Simulation summary

Calculations on ZnPd2Cu (space group Fm-3m) with LDA yield an atomic volume of 12.9 Å^3/atom.

With r2SCAN, we obtain for CaPd3 (space group Pm-3m) an atomic volume of 17.1 Å^3/atom.

With r2SCAN, we obtain for La2Rh3AuSn4 (space group P-4m2) an atomic volume of 22.5 Å^3/atom.

As measured, unstrained NiO (Fm-3m) has a volume of 9.11 Å³/atom (diffraction). Calculations on nickel oxide (space group R-3m) (+1.5% uniaxial strain along [1-100]) with rigid-ion Morse (force field) yield an atomic volume of 9.3 Å^3/atom.

With r2SCAN, we obtain for Au2CuSn4 (space group C2/m) an atomic volume of 22.5 Å^3/atom.

With r2SCAN, we obtain for Al4NP2As (space group Pmm2) (-0.5% uniaxial strain along [001]) an atomic volume of 17.9 Å^3/atom.

Calculations on Mg2GaSbO6 (space group R3) with r2SCAN yield an atomic volume of 10.4 Å^3/atom.

Calculations on Si5GeSn4 (space group R3m) (at 2 GPa) with HSE06 yield an atomic volume of 25.2 Å^3/atom.

In experiments on CdSe (P63mc), the volume is 28.05 Å³/atom (diffraction). With PBEsol+D3(BJ), we obtain for CdSe (space group Fm-3m) an atomic volume of 21.6 Å^3/atom.

With PET-OMAD-S (machine-learned potential), we obtain for SrAuAs (space group P-6m2) (-1.2% biaxial strain in the (0001) plane) an atomic volume of 24.0 Å^3/atom.

With PBEsol, we obtain for Ca4As2ClI (space group R3m) (R3m order with 10% unlike pairs) an atomic volume of 27.6 Å^3/atom.

With BEEF-vdW, we obtain for Mo4AlC2As (space group P-6m2) an atomic volume of 13.5 Å^3/atom.

With r2SCAN, we obtain for SrRh2O4 (space group Pnma) an atomic volume of 11.5 Å^3/atom.

Calculations on NbIr4 (space group I4/m) with r2SCAN yield an atomic volume of 14.8 Å^3/atom.

Calculations on Zr6MoSn (space group Pm-3) with MS1 yield an atomic volume of 21.4 Å^3/atom.

Calculations on Ca2CrSbO6 (space group P2_1/m) with r2SCAN+U yield an atomic volume of 11.5 Å^3/atom.